First ionization energy
- titanium (Ti): 659 kJ/mol
- mercury (Hg): 1007 kJ/mol
- thallium (Tl): 589 kJ/mol
- oxygen (O): 1314 kJ/mol
- plutonium (Pu): 581 kJ/mol
- polonium (Po): 812 kJ/mol
- manganese (Mn): 717 kJ/mol
- gold (Au): 890 kJ/mol
- yttrium (Y): 600 kJ/mol
- hafnium (Hf): 659 kJ/mol